Computed values

zinc orthosilicate (Zn₂SiO₄) [I-42d], Li_{Zn}; hybrid DFT (HSE06) (remark: further charges may be stable); acceptor ionization energy (0/1-) 0.76 eV; E_CBM - E(0/1-) 3.98 eV
CaYAu₄Zn₂ [P4/mmm]; DFT (r2SCAN); free-carrier plasma energy without interband screening 6.38 eV; lowest bare plasma energy over all polarisations 6.32 eV; ħω of the lowest plasmon 11.91 eV; quasi-static Q_LSPR (−ε_1/ε_2) at 633 nm 2.4; solar absorptance α_s (opaque) 20 %; T_lum (film thickness 10 nm) 43 %
Hg₂PdF₄ [Immm]; hybrid DFT (HSE06); theoretical energy gap 2.89 eV
Sc₂GaAl [Pmma]; DFT (r2SCAN); formation energy per atom -0.55 eV per atom
CuSn₂Sb₃ [Cm], +0.5% biaxial strain in the (001) plane; DFT (r2SCAN); volume 31.8 Å³ per atom
Ga₅P₃As₂ [Imm2]; optB88-vdW; average electron effective mass 0.06 mₑ
RbAg₄Cl₇ [Immm]; r²SCAN+rVV10; formation energy per atom -0.94 eV per atom
Sc5Hf5C2N8 [Cmmm], (010) surface; the study of adsorption in HSE06+D4 (starting from r²SCAN's structures); ΔE_ads of H (HSE06-D4) 0.47 eV
La₄Pt₃Cu [Pmm2]; DFT (r2SCAN); L* value 71; CIE 1976 a* coordinate 2; CIELAB b* -1; colour coordinate C* (CIELAB) 2
AgZn₂In₂ [P4/mbm]; DFT (r2SCAN); minimum Zn–Zn interatomic distance 2.56 angstrom; Ag–Zn nearest-neighbor distance 2.69 angstrom; Zn–In nearest-neighbor distance 2.82 angstrom
Y₃RhGa₅ [P-62m]; DFT (r2SCAN); absorptive part of the interband relative permittivity at 3 eV 17; absorptive part of the interband relative permittivity at 5 eV 9.3
Ca₂Pd₃Ge₂ [C2/m]; DFT (r2SCAN); C_abs/V of a small sphere in water (400–700 nm) 22 μm²/μm³; C_abs/V of a small sphere in water (700–1350 nm) 5.7 μm²/μm³
Pd₆AuIn [C2/m]; DFT (r2SCAN); C_abs/V of a small sphere in water (400–700 nm) 19 μm²/μm³; C_abs/V of a small sphere in water (700–1350 nm) 4.4 μm²/μm³
Ca₁₂Ag₆Al [Im-3]; DFT (r2SCAN); average Ca Bader charge 1.20 e; average Ag Bader charge -1.82 e; average Al Bader charge -3.24 e
Na₃AlV₂O₈ [P-3m1]; DFT (r2SCAN); theoretical min. direct gap 3.66 eV
dizirconium carbide (Zr₂C) [P-3m1]; DFT (r2SCAN); free-carrier plasma energy without interband screening 2.80 eV; lowest bare plasma energy over all polarisations 1.98 eV; ħω of the lowest plasmon 16.10 eV; solar absorptance α_s (opaque) 50 %; T_lum (film thickness 10 nm) 39 %; spectral extent of optical hyperbolicity 0.00 eV
CaSr3S4 [P4/mmm]; DFT-PBEsol (remark: doubtful); average electron effective mass 0.40 mₑ
SrGe3S4 [Pm]; r²SCAN shifted to the HSE06 gap; real part of the refractive index at 589 nm with the electric field 22° off the a axis 3.21; refractive index n for 589 nm light polarised at 24° to the c axis 3.40; n (E ∥ b, λ = 589 nm) 4.05
monoclinic silicon monoarsenide, v_{Si}, site 4i at 0.37 0 0.59; r²SCAN+rVV10 with HSE06 band edges (remark: further charges may be stable); zero-phonon line for hole capture in charge state -2 0.79 eV; Franck–Condon shift for hole capture at charge -2 0.31 eV; mean phonon energy E_ph for capture of a hole by the -2 charge state 13 meV; HR factor S, lower limit (h⁺ capture, charge state -2) 22.7; classical hole capture barrier from the configuration coordinate diagram (initial charge -2) 0.19 eV; luminescence peak if a centre of charge -2 captures a hole radiatively 0.49 eV
Y₆NiSb₂ [P-62m]; r²SCAN+rVV10 (remark: metallic, and in good metals electrons carry most of the heat); Pugh's ratio B/G 1.66; P-wave velocity V_P 4.55 km/s; shear wave velocity 2.63 km/s; average acoustic velocity 2.92 km/s; Debye temperature 291 K; theoretical minimum κ_L 0.61 W/m-K
amorphous In54Sn31Zr15 oxide; r²SCAN+rVV10 (remark: a learned potential made the glass); Cahill minimum lattice thermal conductivity at 300 K 0.91 W/m-K; Cahill-Pohl lower limit to the thermal conductivity at high T 1.0 W/m-K; longitudinal acoustic velocity 5.05 km/s; S-wave velocity 2.54 km/s
wurtzite beryllium monoxide; HISS; volume 6.8 Å³ per atom; vs experiment: volume = 6.90 Å³/atom (diffraction)
Sc₆SiGeC₂ [Fm-3m], +0.8% biaxial strain in the (001) plane; hybrid DFT (HSE06); volume 17.5 Å³ per atom
Ti₂PdN [R3m]; DFT (r2SCAN); average Ti Bader charge 1.48 e; average Pd Bader charge -1.07 e; average N Bader charge -1.89 e